Crystal; Symmetry; Case; lab value; Method; Remark; Result
Bi1 S2 Ti1; P-6m2; cell parameters taken from TiBiSe2; -; r²SCAN; -; magnetization M 0.21 μ_B/atom
Au2 Ba1 Ga1 Ge1; I-4m2; -; -; r²SCAN; metallic, and in good metals electrons carry most of the heat; "electronic thermal conductivity κe at 300 K estimated using the Wiedemann-Franz law 27 W m-1 K-1; K/G 2.58; longitudinal speed of sound 3.22 km s⁻¹; transverse wave speed cT 1.63 km s⁻¹; average elastic wave velocity vm 1.82 km s⁻¹; θ_Debye 190 K; κph,min 0.44 W m-1 K-1"
F3 K1 O3 Rb2 W1; Fmm2; -; -; r²SCAN; -; "magnitude of e²qQ/h at the K site 1.79 MHz; K NQR frequency ν_NQR (highest line) 0.988 MHz; principal component of the electric field gradient at the tungsten site -77.9 ×10²¹ V/m²; asymmetry parameter η of the W EFG tensor 0.53"
C1 O2; Cc; -; C1 O2 (Pa-3): volume = 14.82 Å³/atom (150 K, diffraction); TM; -; volume per atom 7.8 Å³ per atom